Computed values

Within r²SCAN+rVV10 with HSE06 band edges, an orthorhombic LaOS (201)/B1 MgO (100) heterostructure is found to have a valence band step from MgO to LaOS of 1.67 eV and a conduction band step from MgO to LaOS of -2.51 eV.

Within r2SCAN, Ag4TiS4 in I-42m, No. 121 is found to have a principal component of the electric field gradient at the titanium site of 0.86 ×10²¹ V/m², a (V_xx − V_yy)/V_zz at the Ti site of 0.00, a magnitude of e²qQ/h at the Ti site of 5.12 MHz, a highest zero-field quadrupole resonance frequency of the Ti nuclei of 1.10 MHz, a principal component of the electric field gradient at the sulfur site of -1.47 ×10²¹ V/m² and a (V_xx − V_yy)/V_zz at the S site of 0.22.

Within r²SCAN+rVV10, Cd2As3I in C2/c, No. 15 is found to have a single-crystal elastic constant C46 of -4.9 GPa.

bismuth orthotantalate in I4_1/a, No. 88 was studied in r2SCAN, where its shortest Ta–O distance equals 1.87 Å and its shortest Bi–O distance equals 2.44 Å.

Within r²SCAN+rVV10, amorphous Si66C34 at 2.531 g/cm³ (remark: a learned potential made the glass) is found to have a harmonic specific heat at 100 K of 0.218 J/(g K), a harmonic specific heat at 150 K of 0.394 J/(g K), a harmonic specific heat at 200 K of 0.542 J/(g K), a harmonic specific heat at 250 K of 0.659 J/(g K), a harmonic specific heat at 300 K of 0.749 J/(g K) and a harmonic specific heat at 400 K of 0.869 J/(g K).

As measured, KBiSe2 (R-3m) has a volume of 30.22 Å³/atom (298 K, diffraction). KBiSe2 in R3m was studied in MACE-MPA-0+D3(BJ) (machine-learned potential), where its mean atomic volume equals 30.1 Å3/atom.

MgCoRuSn in F-43m, No. 216 was studied in r2SCAN, where its perceptual lightness L* equals 80, its CIELAB a* equals -5, its b* (CIELAB color) equals 13 and its CIELAB chroma C* equals 14.

Positive charge carriers (holes) in sulvanite-type copper vanadium telluride was studied in r²SCAN+SOC (remark: The undoped crystal's own electrons and holes change the coefficient by 10 μV/K or more up to 10¹⁸ per cm³ at 600 K and up to 10¹⁹ at 900 K, and the second set's often at heavier doping and lower temperature too. Those values hang on the gap, and on giving electrons and holes the same relaxation time. r2SCAN usually makes a gap too narrow. HSE06 gives these bands a gap of 1.00 eV), where its Seebeck coefficient α for a doping density of 1e+18/cm³ at 600 K equals 508 μV/K, its Seebeck coefficient α for a doping density of 1e+19/cm³ at 600 K equals 370 μV/K, its Seebeck coefficient α for a doping density of 1e+20/cm³ at 600 K equals 191 μV/K and its Seebeck coefficient α for a doping density of 1e+21/cm³ at 600 K equals 77 μV/K.

Y4Ag3In in R-3m was studied in r2SCAN, where its wavelength at the reflectance minimum equals 460 nm and its reflectance at the dip equals 38 %.

Ca3Zn8 in Immm, No. 71 was studied in r2SCAN, where its ΔE_f equals -0.27 eV atom⁻¹.

ZrMoN in P4/nmm, No. 129 was studied in PET-MAD-S 1.6 (machine-learned potential), where its lowest zone-center optical phonon frequency (negative if imaginary) equals 131.6 cm^-1.

MgCu8In3 in P3m1, No. 156 was studied in r2SCAN, where its bare intraband plasma frequency ħω_p equals 4.82 eV, its smallest principal value of unscreened ħω_p equals 3.54 eV, its lowest plasmon energy ħω_pl equals 12.16 eV, its −ε_1/ε_2 at 633 nm equals 0.66, its solar-weighted absorptance of an optically thick sample equals 28 % and its T_vis of a 10 nm film equals 17 %.

BaLaCoNbO6 in P1, No. 1 was studied in r²SCAN+U, where its shear elastic modulus equals 63.7 GPa, its Young's modulus E equals 167 GPa, its Poisson's ratio (μ) equals 0.31, its crystal density equals 6.58 g/cc, its incompressibility K equals 146 GPa and its A^U equals 0.28.

When LaCl3 (P63/m) is measured, the formation enthalpy is -1071.1 kJ/mol (298.15 K). lanthanum(III) chloride in P6_3/mmc, No. 194 was studied in PBEsol, where its ΔE_f equals -2.36 eV atom⁻¹.

MgTiB4 in P6/mmm, No. 191 was studied in r2SCAN, where its product of resistivity and electron mean free path along the least favourable axis equals 20.9 ×10⁻¹⁶ Ω m².

aluminum trifluoride in Cmmm, No. 65 was studied in r2SCAN, where its principal component of the electric field gradient at the aluminum site equals -0.39 ×10²¹ V/m², its (V_xx − V_yy)/V_zz at the Al site equals 0.00, its magnitude of e²qQ/h at the Al site equals 1.37 MHz and its highest zero-field quadrupole resonance frequency of the Al nuclei equals 0.410 MHz.